| Formula | Symmetry | System | lab value | Method | Remark | Formation energy [eV/atom] |
|---|---|---|---|---|---|---|
| AuTh2 | I4/mcm | - | - | DFT (r2SCAN) | - | -0.46 |
| PdYbSb | F-43m | - | - | DFT (PBEsol) | - | -0.91 |
| MoAsP | Pca21 | (2+2) SL | - | DFT (PBEsol) | - | -0.43 |
| BN | F-43m | - | formation enthalpy = -266.8 kJ/mol (cubic (c-BN), 298 K, fluorine combustion calorimetry) | AM05 | - | -1.27 |
| Ga4CuNi3Ca2 | P-4m2 | - | - | DFT (r2SCAN) | - | -0.41 |
| Ca6AlSnO2 | Fm-3m | - | - | hybrid DFT (HSE06) | doubtful: it includes the strain energy of another functional's geometry | -1.47 |
| TiPt8 | I4/mmm | - | - | vdW-DF-cx | doubtful: it includes the strain energy of another functional's geometry | -0.47 |
| AlCdCsSb2 | Cmme | - | - | r2SCAN+rVV10 | - | -0.36 |
| GaYLa2O | P4/mmm | - | - | DFT (r2SCAN) | - | -1.50 |
| WFe2Pt9 | P4/mmm | - | - | DFT (r2SCAN) | - | -0.27 |
| Sc2Se2S | Fddd | - | - | r2SCAN+rVV10 | - | -2.05 |
| Ti5La4Si4O22 | C2/m | - | - | DFT (r2SCAN) | - | -3.39 |
| zirconium silicon sulfide | P4/nmm | - | - | vdW-DF3-opt2 | - | -1.33 |
| Ti4Pb2O9F2 | C2/m | - | - | DFT (r2SCAN) | - | -2.97 |
| CsCl-type ZnSc | - | - | formation enthalpy = -83 kJ/mol (298 K, high-temperature direct synthesis calorimetry) | DFT (r2SCAN) | - | -0.41 |
| kesterite SnZnAgCuS4 | - | - | - | DFT (LDA) | doubtful: it includes the strain energy of another functional's geometry | -0.49 |
| LaCoAl2 | Cmcm | - | - | DFT (PBEsol) | - | -0.49 |
| (H3O)Sc(H5O2)F5·2H2O | Pc | - | - | r2SCAN+rVV10 | - | -1.76 |
| GaGd4SbS9 | Aea2 | - | - | r2SCAN, corrected for spin-orbit coupling | - | -1.78 |
| Ni4Al3Ge | R3 | - | - | DFT (r2SCAN) | - | -0.54 |
| plutonium monosilicide | Pnma | - | - | DFT (r2SCAN) | - | -0.68 |
| Al5InP6 | C222 | - | - | optPBE-vdW | - | -0.64 |
| gadolinium tungstate | Pba2 | - | Gd2W3O12 (C2/c): formation enthalpy = -4607 kJ/mol, or -2.809 eV/atom (298 K) | DFT (r2SCAN) | - | -2.81 |
| molybdenum monocarbide | P63/mmc | - | MoC (phase not stated): formation enthalpy = -28.5 kJ/mol (298.15 K) | DFT (PBEsol) | - | -0.07 |